DFT results

| Crystal | Symmetry | Case | Theory | Remark | Result | measured |
|---|---|---|---|---|---|---|
| trigonal Ag1 Cl6 Li1 Tc1 | P-31c | - | r2SCAN | - | calculated bandgap 1.52 eV | - |
| orthorhombic Lu3 O7 Ru1 | Amm2 | - | r2SCAN | - | total magnetic moment per atom 0.00 Bohr magnetons per atom | - |
| trigonal Ag1 Cu2 Sc3 Se6 | P31m | temperature: 900, bands: hse06, carriers: holes, doping: 19 | strained cells' stresses (r²SCAN) | - | longitudinal modulus used as AMSET input 104 GPa | - |
| tetragonal Mo1 Nb1 Sn4 | I4/mcm | - | r2SCAN | - | magnitude of m_s(Nb) with SOC 0.69 μB; magnitude of m_s(Mo) with SOC 0.16 μB | - |
| Cu2Cd0.2Zn0.8GeTe4 | I-42m | random alloy | HSE06 | - | calculated SOC-corrected band gap 0.28 eV; calculated smallest direct gap 0.57 eV; calculated band-gap bowing 0.04 eV | - |
| 1T-NbTe2 | - | -1.5% axial strain in the [1-100] direction | BEEF-vdW | - | N(E) within ~0.2 eV of E_F 0.716 states/eV per atom; ⟨v_F⟩ 4.070 10⁵ m/s; E_strained − E_unstrained 1.706 meV atom⁻¹; σ_uniaxial (tensile > 0) -1.233 GPa | - |
| Ag4ZnGa2 | Immm | - | r2SCAN | elastically unstable | C11 139 GPa; C12 66.0 GPa; C13 57.6 GPa; C22 130 GPa; C23 73.9 GPa; C33 147 GPa | - |
| cubic Ag3 P6 Si3 Sn2 | I-43m | substitutional selenium impurity at the phosphorus site | r²SCAN with HSE06 band edges | - | E(+/-) - E_VBM 0.39 eV; E_CBM - E(+/-) 0.12 eV | - |
| tetragonal Mn1 Mo1 O6 Sr2 | I4/m | - | r²SCAN+U | - | volume per atom 12.4 Å³/atom | Mn1 Mo1 O6 Sr2 (P21/c): volume = 12.81 Å³/atom (diffraction) |
| cubic Ba1 Ga1 Rh1 | P213 | - | r2SCAN | - | wavelength of the dip in R(λ) 400 nm; reflectivity at the dip wavelength 39 % | - |
| Mg7Si2Bi2 | Fd-3m | - | r2SCAN | - | volume per atom 25.4 Å³/atom | - |
| Cd3ZnSe4 | P-43m | N on Se's site | r²SCAN+rVV10 with HSE06 band edges | further charges may be stable | E(0/-) - E_VBM 0.21 eV; E_CBM - E(0/-) 1.49 eV | - |
| hexagonal diamond Si | P63/mmc | - | TPSS | - | volume per atom 20.2 Å³/atom | Si (Fd-3m): volume = 20.02 Å³/atom (298 K, diffraction) |
| monoclinic ordered HfSe1.5S1.5 | Pm | - | r²SCAN+D4 | - | exfoliation energy per unit area 15.3 meV/Å²; isolated-layer ionization energy IE (work function if metallic) 5.503 eV; net magnetic moment per unit area of a freestanding monolayer 0 μB per nm²; calculated monolayer E_g,dir − E_g 0.00 eV; calculated band gap increase from bulk to freestanding monolayer 0.10 eV | - |
| LiBa2CuP2 | P-6m2 | - | r2SCAN | - | hole eff. mass (ab plane) 0.28 m0; hole mass parallel to the c-axis 1.8 m0 | - |
| monoclinic As4 Hf2 Ni1 Pd3 Zr1 | Pm | - | r2SCAN | - | E_form -0.85 eV per atom | - |
| trigonal Ac1 Fe1 O6 Po1 | P-31c | - | r²SCAN+U | - | magnitude of m_s(Fe) with SOC 4.02 μB | - |
| CsCl-type NiAl | - | - | HSE03 | - | N(E) within ~0.4 eV of E_F 0.314 states/eV per atom | - |
| triclinic C14H14BrNO3 | P-1 | - | r²SCAN+rVV10 | - | electron effective mass at 3° from [01−1] 1.3 m0; electron effective mass at 12° from [111] 14 m0; electron effective mass at 25° from the a axis 32 m0 | - |
| trigonal Cr1 K1 O8 S2 | P-3 | at 300 kelvin | r²SCAN+U | - | percentage ratio of third-order to harmonic forces under classical thermal sampling 13 | - |
| non-crystalline O0.6In0.4 | - | substitutional aluminum impurity at the indium site, mean of the individual site values | HSE06 | this method failed its lab check; a learned potential made the glass | E(+/0) - E_VBM 0.58 eV; E_CBM - E(+/0) 1.54 eV | - |
| 2H-CuCrO2(10-11) surface | - | top layer half a layer of O, then half a layer of CuO, half a layer of Cr, half a layer of CuO, half a layer of O and Cr | r²SCAN+U | - | E − E_VBM of occupied surface states 0.43 eV; energy separation of unfilled surface states below the conduction-band bottom 0.78 eV; direction-averaged surface stress (tensile positive) 0.2 N/m | - |
| α-eucryptite (LiAlSiO4) | - | - | HSE06 | - | calculated bandgap 7.03 eV | - |
| Eu4Ir | I41/amd | - | PBEsol | - | 300 K current-weighted mean free path of conduction electrons 7.6 nm; transport spin polarization P (majority minus minority) -50 % | - |